DFT results

Rh₄Zn₂InSn intermetallic (P4/mmm, #123) by r2SCAN => energy above hull (E_hull) 0.0 meV/atom, cohesive energy 4.34 eV per atom, electronic density of states at the Fermi level N(E_F) 0.16 per eV per atom, γ_bare 2.96 mJ/(mol K²), mass density 10.81 g/cm3, formation energy with SOC -0.539 eV per atom
half-Heusler ZrIrAs (F-43m) by r2SCAN => phonon entropy S_ph(50 K) 8.1 J/(mol K), phonon entropy S_ph(100 K) 30.6 J/(mol K), phonon entropy S_ph(200 K) 70.5 J/(mol K), phonon entropy S_ph(298 K) 97.8 J/(mol K), phonon entropy S_ph(600 K) 148.5 J/(mol K), phonon entropy S_ph(1000 K) 186.3 J/(mol K)
SrLaNiO₄ (strontium lanthanum nickel oxide) (Cmcm, #63) by r²SCAN+U => energy above hull (E_hull) 9 meV/atom, electronic density of states at the Fermi level N(E_F) 0.11 per eV per atom, γ_bare 1.89 mJ/(mol K²), mass density 6.37 g/cm3
MgZr₂Ti intermetallic (P4/mmm, #123), (110) facet, 4.3 Å thick by PBEsol+DMFT => electronic specific-heat coefficient γ 13.032 mJ/(mol K²)
Sc4Ag2In5 (P2/m) by r2SCAN => energy above hull (E_hull) 45 meV/atom, cohesive energy 3.49 eV per atom, electronic density of states at the Fermi level N(E_F) 0.70 per eV per atom, γ_bare 18.1 mJ/(mol K²), mass density 6.69 g/cm3
ZnBeFe₂Si₂O₈ (R3, #146) by r²SCAN+U, quasi-harmonic to first order, at constant pressure, with the electrons' part, if any => r2SCAN+U isobaric heat capacity at room temperature 235 J/(mol K)
La4Bi2PN2 (C2/m) by r²SCAN+rVV10 => energy above hull (E_hull) 105 meV/atom, cohesive energy 5.29 eV per atom, electronic density of states at the Fermi level N(E_F) 0.26 per eV per atom, γ_bare 5.58 mJ/(mol K²), mass density 6.40 g/cm3, formation energy with SOC -1.399 eV per atom
Mg₂CoZn₃ intermetallic (R3̄m, #166), +3.6% shear, axes [112̄0] and [11̄00] by PBEsol+DMFT => electronic specific-heat coefficient γ 10.788 mJ/(mol K²)
La₂Ga₂Sn intermetallic (P4/mbm, #127) by r2SCAN => energy above hull (E_hull) 99 meV/atom, cohesive energy 4.12 eV per atom, electronic density of states at the Fermi level N(E_F) 0.39 per eV per atom, γ_bare 4.60 mJ/(mol K²), mass density 6.74 g/cm3, formation energy with SOC -0.761 eV per atom
Hg₂SnS (mercury tin sulfide) (P2₁/m, #11) by r²SCAN+rVV10 => cohesive energy 2.22 eV per atom, electronic density of states at the Fermi level N(E_F) 0.13 per eV per atom, γ_bare 1.16 mJ/(mol K²), mass density 8.99 g/cm3, formation energy with SOC -0.203 eV per atom
B31 nickel monosilicide by PBEsol+DMFT at 600 K with a fixed double counting, paramagnetic => DMFT spectral gap in the paramagnetic state 0.0 eV, correlation-induced mass enhancement calculated with DMFT 1.13, coefficient of the T-linear electronic heat capacity per formula unit in DMFT 1.2 mJ/(mol K²), max. local √⟨m_z²⟩ (DMFT) 0.98 μ_B, largest PM-state long-lived site magnetic moment along one axis calculated with DMFT 0.02 μ_B [experiment: band gap = 0 eV (a metal, no gap), Sommerfeld coefficient = 1.73 mJ/(mol K²)]
CaCu2ZnAl (Imm2) by r2SCAN => energy above hull (E_hull) 100 meV/atom, cohesive energy 3.18 eV per atom, electronic density of states at the Fermi level N(E_F) 0.52 per eV per atom, γ_bare 6.15 mJ/(mol K²), mass density 4.94 g/cm3
Ru2GeGa (P4/mmm) by PBEsol+DMFT => electronic specific-heat coefficient γ 6.088 mJ/(mol K²)
Cu₂HgGeTe₂Se₂ (C2, #5) by r²SCAN+rVV10 => constant-volume heat capacity at 50 K 86.4 J/(mol K), constant-volume heat capacity at 100 K 147.2 J/(mol K), constant-volume heat capacity at 200 K 183.2 J/(mol K), constant-volume heat capacity at 298 K 192.0 J/(mol K), constant-volume heat capacity at 600 K 197.6 J/(mol K), constant-volume heat capacity at 1000 K 199.2 J/(mol K)
Pt7Ni (Fm-3m), -3% uniaxial strain along [111] by PBEsol+DMFT => electronic specific-heat coefficient γ 35.672 mJ/(mol K²)
Eu3InO (Pm-3m) by r²SCAN, harmonic => r2SCAN first phonon gap ω_top/ω_bottom (no gap = 1) 1.32, zero-point energy (r2SCAN) 22.0 meV/atom, phonon entropy at 298 K calculated with r2SCAN 222.0 J/(mol K)
Na₅OsO₆ (sodium osmium oxide) (C2/m, #12) by r2SCAN => constant-volume heat capacity at 50 K 34 J/(mol K), constant-volume heat capacity at 100 K 102 J/(mol K), constant-volume heat capacity at 200 K 197 J/(mol K), constant-volume heat capacity at 298 K 241 J/(mol K), constant-volume heat capacity at 600 K 282 J/(mol K), constant-volume heat capacity at 1000 K 293 J/(mol K)
HfZrIn₂ intermetallic (P4/mmm, #123) by r2SCAN => energy above hull (E_hull) 4 meV/atom, cohesive energy 4.56 eV per atom, electronic density of states at the Fermi level N(E_F) 0.57 per eV per atom, γ_bare 5.32 mJ/(mol K²), mass density 9.58 g/cm3, formation energy with SOC -0.349 eV per atom
Zr8C3Bi2N3 (P-3m1) by r2SCAN => energy above hull (E_hull) 98 meV/atom, cohesive energy 6.63 eV per atom, electronic density of states at the Fermi level N(E_F) 0.36 per eV per atom, γ_bare 13.6 mJ/(mol K²), mass density 8.26 g/cm3, formation energy with SOC -1.162 eV per atom
Gd2GaGe (Amm2) by r2SCAN => energy above hull (E_hull) 0.0 meV/atom, cohesive energy 4.57 eV per atom, electronic density of states at the Fermi level N(E_F) 0.36 per eV per atom, γ_bare 3.36 mJ/(mol K²), mass density 7.96 g/cm3
Sc₃CoRu₂Sn₃ intermetallic (P6̄2m, #189) by r2SCAN => energy above hull (E_hull) 70 meV/atom, cohesive energy 4.88 eV per atom, electronic density of states at the Fermi level N(E_F) 0.60 per eV per atom, γ_bare 12.60 mJ/(mol K²), mass density 7.67 g/cm3, formation energy with SOC -0.526 eV per atom
Cu₃Ag intermetallic (Pmmm, #47) by r2SCAN => energy above hull (E_hull) 86 meV/atom, cohesive energy 3.55 eV per atom, electronic density of states at the Fermi level N(E_F) 0.27 per eV per atom, γ_bare 2.56 mJ/(mol K²), mass density 9.56 g/cm3
Sr2TiRuO6 (P4/mmm) by PBEsol+DMFT => electronic specific-heat coefficient γ 29.21 mJ/(mol K²)
RbCuCl3 (I4/mcm) by PBEsol+DMFT => electronic specific-heat coefficient γ 1.830 mJ/(mol K²)
ScPd₃Ga₂ intermetallic (P6₃/mmc, #194) by r2SCAN => energy above hull (E_hull) 0.0 meV/atom, cohesive energy 4.49 eV per atom, electronic density of states at the Fermi level N(E_F) 0.39 per eV per atom, γ_bare 5.58 mJ/(mol K²), mass density 8.76 g/cm3
AgMn₄Se₈ (silver manganese selenide) (F4̄3m, #216) by r2SCAN => energy above hull (E_hull) 14 meV/atom, cohesive energy 3.39 eV per atom, electronic density of states at the Fermi level N(E_F) 0.40 per eV per atom, γ_bare 12.1 mJ/(mol K²), mass density 5.47 g/cm3
SrMgPdZn intermetallic (R3m, #160) by r2SCAN => energy above hull (E_hull) 27 meV/atom, cohesive energy 2.72 eV per atom, electronic density of states at the Fermi level N(E_F) 0.51 per eV per atom, γ_bare 4.80 mJ/(mol K²), mass density 4.81 g/cm3
Ni2ZrGa (P63/mmc) by r2SCAN => energy above hull (E_hull) 0.0 meV/atom, cohesive energy 5.07 eV per atom, electronic density of states at the Fermi level N(E_F) 0.63 per eV per atom, γ_bare 5.96 mJ/(mol K²), mass density 8.04 g/cm3 [experiment: Ni2ZrGa (Heusler, Fm-3m): Sommerfeld coefficient = 17.32 mJ/(mol K²)]
V₆Sn₂O (vanadium tin oxide) (P3̄m1, #164), in the unit cell of Ti₆Sn₂O by PBEsol+DMFT => electronic specific-heat coefficient γ 24.912 mJ/(mol K²)
SrVO₃Cl (Pnma, #62) by r2SCAN => phonon entropy S_ph(50 K) 13.2 J/(mol K), phonon entropy S_ph(100 K) 45.0 J/(mol K), phonon entropy S_ph(200 K) 101.4 J/(mol K), phonon entropy S_ph(298 K) 145.2 J/(mol K), phonon entropy S_ph(600 K) 235.8 J/(mol K), phonon entropy S_ph(1000 K) 309.0 J/(mol K)
Ir₃Pt₂P₂ (iridium platinum phosphide) (R3̄m, #166) by PET-MAD, harmonic, on a structure that the potential relaxed and DFT didn't => ω_upper/ω_lower of the lowest phonon gap (MLIP, 1 if none) 1.47, MLIP zero-point energy E_ZPE 35.9 meV/atom, MLIP vibrational entropy S_vib at 298 K 221.2 J/(mol K)
strontium carbide (SrC2) (P2/c, #13) by r²SCAN, harmonic => r2SCAN first phonon gap ω_top/ω_bottom (no gap = 1) 1.44, zero-point energy (r2SCAN) 86.0 meV/atom, phonon entropy at 298 K calculated with r2SCAN 68.7 J/(mol K)